olivine-type Cd₂GeO₄ by r2SCAN => density ρ 6.22 g/cm³, formation energy ΔEcp relative to the most competing phases -34 meV per atom, crystal binding energy relative to isolated atoms 4.02 eV per atom [lab value: density 6.4 g/cm³ (olivine, direct density measurement)]
Ag2ZnSiS4 (Pc), at 300 K by r2SCAN => upper cut-off frequency enclosing 50% of the integrated spectral thermal conductivity κ(ω) 24 cm-1, upper cut-off frequency enclosing 90% of the integrated spectral thermal conductivity κ(ω) 111 cm-1
NaPrTe₂ (Fd3̄m, cubic), Nd_Pr defect, under the most favorable growth conditions for the defect by r2SCAN+rVV10 with HSE06 band edges => defect formation energy at mid-gap 0.01 eV
AgCuCdSiS4 (I-4) by MACE-MPA-0 (machine-learned potential) => incompressibility 61 GPa
LaRh2GaP (P4/nmm) by r2SCAN => real dielectric function ε1(633 nm) 0.15, dielectric loss factor ε″ at 633 nm wavelength 13
MgCu₆Ga₆ (Immm, orthorhombic), start: r²SCAN by G₀W₀@r2SCAN => G0W0 electron lifetime at 2 eV 17.5 fs, electron IMFP at 2 eV (G0W0) 14.1 nm, τh at 2 eV (G₀W₀) 13.5 fs, hot-hole inelastic mean free path λh at 2 eV from one-shot GW 7.4 nm, electron IMFP at 5 eV (G0W0) 3.4 nm
CsSO₃F (P2₁/c, monoclinic) by r2SCAN => square root of the per-axis mean-square displacement (MSD) of Cs at 298 K 0.163 Å, square root of the per-axis mean-square displacement (MSD) of S at 298 K 0.156 Å, square root of the per-axis mean-square displacement (MSD) of O at 298 K 0.213 Å, square root of the per-axis mean-square displacement (MSD) of F at 298 K 0.240 Å
LaRh₂(111) grown on GaSe(0001) [P6₃/mmc] by r2SCAN+rVV10 (remark: this method failed a lab check: work of separation) => interface separation energy 1.01 J/m2
LaRu₂Sb₂ (P4/nmm, tetragonal) by r2SCAN => real dielectric function ε1(633 nm) -1.2, dielectric loss factor ε″ at 633 nm wavelength 17
LiY₂AgS₄ (P2/m, monoclinic) by r2SCAN => calculated Eg^dir 2.44 eV
Sc₆GaTe₅ (C2/m, monoclinic) by r2SCAN+rVV10 => Fermi-level density of states g(EF) in the presence of SOC 0.55 per eV per atom
CrMn₃ (P4/mmm, tetragonal) by r2SCAN => magnetization 0.091 T, spin polarization P at the Fermi energy -3 %
BaMg₄Ag₄ (I4/m, tetragonal) by r2SCAN => average Bader volume of Ba 34.1 Å³, average Bader volume of Mg 8.1 Å³, average Bader volume of Ag 39.7 Å³
Tl₂SnS₃ (C2/m, monoclinic) by r2SCAN+rVV10 => volume per atom 27.1 Å^3/atom [lab value: volume 27.15 Å³/atom (diffraction)]
La₂O₂S(011̄1)/Ge(100) heterostructure, coincidence cell 2 by r2SCAN+rVV10 with HSE06 band edges => hole barrier from the film into the substrate -3.03 eV, electron barrier from the substrate into the film 0.377 eV
Ba₂YFe₃O₈ (P4/mmm, tetragonal) by r2SCAN+U => magnetic moment 0.00 Bohr magnetons per atom
Sc3HfBi4 (Cmmm) by r2SCAN+rVV10 => reflectivity for light of wavelength 450 nm 45 %, reflectivity for light of wavelength 550 nm 47 %, reflectivity for light of wavelength 633 nm 46 %, reflectivity for light of wavelength 650 nm 45 %
Sr₂AlBiO₆ (I4/m, tetragonal) by HSE06 => unit cell dimension a 5.559 Å, lattice parameter c 8.030 Å, density ρ 6.788 g/cm³, ⟨dNN⟩ 2.073 Å
Fr₂CuBrCl₆ (I4/mmm, tetragonal) by r2SCAN+rVV10 shifted to the HSE06 gap => index of refraction at 589 nm for light polarized perpendicular to the c-axis 0.88, refractive index n in the crystallographic c direction at λ = 589 nm 2.39
NaInS2 (R-3m), holes by HSE06 + SOC => peak τ-scaled power factor σS²/τ at 300 K 43 ×10¹⁰ W/(m K² s), peak τ-scaled power factor σS²/τ at 600 K 84 ×10¹⁰ W/(m K² s), peak τ-scaled power factor σS²/τ at 900 K 110 ×10¹⁰ W/(m K² s)
NaO₄Cl (P4₂/nmc, tetragonal) by PBEsol => volume per atom 14.1 Å^3/atom [lab value: NaO4Cl (Cmcm): volume 13.58 Å³/atom (diffraction)]
BaSrMoWO8 (I-4m2) by r2SCAN => maximum zone-centre phonon frequency ω_max of the modelled cell 948.4 cm-1, BaSrMo₂O₈–BaSrW₂O₈ mixing energy (I4̄m2 endmembers as reference) -0.892 meV per atom
rocksalt SrS, P_S defect by r2SCAN+rVV10 with HSE06 band edges => zero-phonon energy for electron capture at a centre of charge 0 1.83 eV, lattice relaxation energy for electron capture by the 0 charge state 0.48 eV, mean phonon energy of the q → q − 1 electron-capture transition with q = 0 25 meV, HR factor S, lower limit (e⁻ capture, charge state 0) 19.6, configuration-coordinate crossing-point barrier for electron capture by the 0 charge state 0.94 eV, PL peak position for radiative electron capture by the 0 charge state 1.35 eV
CrTa3Se6 (P6322) by r2SCAN => shortest Cr–Se bond length 2.56 Å, shortest Ta–Se bond length 2.59 Å
YCoSi₂ (Cmcm, orthorhombic) by r2SCAN => incompressibility 133 GPa
WRh₆Sb (P4/mmm, tetragonal) by r2SCAN => volume per atom 14.6 Å^3/atom
CaLaCuTeS2 (Cmcm) by r2SCAN+rVV10 => C44 1.2 GPa, C55 25.4 GPa, C66 23.0 GPa
CsAsF₆ (R3̄, rhombohedral) by r2SCAN => mean Cs on-site force constant 30 N/m, mean As on-site force constant 841 N/m, mean F on-site force constant 183 N/m
Mn₃P (I4̄, tetragonal) by r2SCAN => shear modulus of elasticity 62 GPa, E 147 GPa
Ca₃GaN₃ (P6₃/m, hexagonal) by an optimally tuned hybrid (PBE-based, with a spin-orbit correction) => calculated Eg^dir − Eg (optimally tuned hybrid) 0.26 eV
HfB₂(101̄1) contact on AlAs(110) by r2SCAN+rVV10 with HSE06 band edges (remark: this method failed a lab check: a barrier's change between two metals on one substrate) => n-SBH 0.71 eV, p-SBH 1.27 eV
WO(SO₄)₂ (P2₁/c, monoclinic), (110) face, 2 O (out of 3 O) termination above O, O (out of 3 O) and OS, from the bulk band edges by r2SCAN+rVV10 => surface ionization potential (IP) 9.35 eV